{"compound": "Cd₂MgSeTe₂", "space_group": "Cm, No. 8", "method": "DFT-PBEsol", "bulk modulus B [GPa]": 42}
{"compound": "Sr3Al2TaO9", "space_group": "P-3m1", "method": "DFT-r2SCAN", "bulk modulus B [GPa]": 180}
{"compound": "Fe2SiO5", "space_group": "I41/amd", "method": "DFT-r2SCAN", "bulk modulus B [GPa]": 193}
{"compound": "cesium hexachlorotitanate(III)", "space_group": "C2/c, No. 15", "method": "r²SCAN+U+rVV10", "bulk modulus B [GPa]": 20}
{"compound": "Mg₂ZnN₂", "space_group": "I4/mmm, No. 139", "method": "DFT-r2SCAN", "bulk modulus B [GPa]": 121}
{"compound": "Ca₂Si₉B₃₆C", "space_group": "Cm, No. 8", "method": "DFT-r2SCAN", "bulk modulus B [GPa]": 165}
{"compound": "Tl₂SeI₄", "space_group": "I4/mmm, No. 139", "method": "PET-OMAD-S (machine-learned potential)", "bulk modulus B [GPa]": 13}
{"compound": "CaMg₂PAs", "space_group": "P3m1, No. 156", "method": "DFT-PBEsol", "bulk modulus B [GPa]": 57}
{"compound": "Cu3PSe4", "space_group": "I-42m", "method": "DFT-r2SCAN", "bulk modulus B [GPa]": 72}
{"compound": "LaAg₄In", "space_group": "F4̄3m, No. 216", "method": "DFT-r2SCAN", "bulk modulus B [GPa]": 83}
{"compound": "Rh3AsP", "space_group": "I212121", "method": "DFT-HSE06", "bulk modulus B [GPa]": 223}
{"compound": "CaAgGa2Al", "space_group": "I-4m2", "method": "DFT-r2SCAN", "bulk modulus B [GPa]": 69}
{"compound": "SrFeGe3", "space_group": "I4mm", "method": "DFT-r2SCAN", "bulk modulus B [GPa]": 69}
{"compound": "TiNb₂Al₉", "space_group": "Fmmm, No. 69", "method": "DFT-HSE06", "bulk modulus B [GPa]": 129}
{"compound": "MgMnF₅", "space_group": "P1̄, No. 2", "method": "r²SCAN+U", "bulk modulus B [GPa]": 61}
{"compound": "Ca3Pd2Ga2", "space_group": "Pbcm", "method": "DFT-PBEsol", "bulk modulus B [GPa]": 59}
{"compound": "Sr₂CdBr₆", "space_group": "P2₁/c, No. 14", "method": "r²SCAN+rVV10", "bulk modulus B [GPa]": 27}
{"compound": "MgPb₂Sn₂Se₅", "space_group": "R3m, No. 160", "method": "PET-OMat-S (machine-learned potential)", "bulk modulus B [GPa]": 48}
{"compound": "copper disulfide", "space_group": "Pa3̄, No. 205", "method": "DFT-r2SCAN", "bulk modulus B [GPa]": 87, "expt.": "bulk modulus = 98.8 GPa (powder, X-ray diffraction to 7 GPa)"}
{"compound": "Sc₆PdSn₂", "space_group": "P6̄2m, No. 189", "method": "DFT-r2SCAN", "bulk modulus B [GPa]": 77}
{"compound": "CrRu₂Pt₆", "space_group": "C2/m, No. 12", "method": "MACE-MPA-0 (machine-learned potential)", "remark": "not the ground state", "bulk modulus B [GPa]": 253}
{"compound": "HoMo₆Se₈", "space_group": "R3̄, No. 148", "method": "DFT-r2SCAN", "bulk modulus B [GPa]": 81}
{"compound": "ZrMn₂As₂", "space_group": "I4/mmm, No. 139", "method": "DFT-PBEsol", "bulk modulus B [GPa]": 140}
{"compound": "Ag₄Zn₂Si₂Se₃S₅", "space_group": "P1, No. 1", "method": "DFT-PBEsol", "bulk modulus B [GPa]": 67}
{"compound": "Zn₂SiSe₄", "space_group": "I4̄2m, No. 121", "method": "r²SCAN+rVV10", "bulk modulus B [GPa]": 46}
{"compound": "AgCuSnTe₃", "space_group": "P2₁/m, No. 11", "method": "r²SCAN+rVV10", "bulk modulus B [GPa]": 41}
{"compound": "La₂PSe", "space_group": "R3̄m, No. 166", "method": "DFT-r2SCAN", "bulk modulus B [GPa]": 74}
{"compound": "HgCdSe2", "space_group": "P3m1", "method": "r²SCAN+rVV10", "bulk modulus B [GPa]": 53}
{"compound": "Rb2SbF5", "space_group": "Cmcm", "method": "DFT-r2SCAN", "bulk modulus B [GPa]": 24}
{"compound": "TaPd₂", "space_group": "Immm, No. 71", "method": "DFT (LDA)", "bulk modulus B [GPa]": 251}
{"compound": "NaI₃O₈", "space_group": "P4̄, No. 81", "method": "DFT-r2SCAN", "bulk modulus B [GPa]": 19}
{"compound": "Cu₂SnTeSe₂", "space_group": "Cmc2₁, No. 36", "method": "r²SCAN+rVV10", "bulk modulus B [GPa]": 61}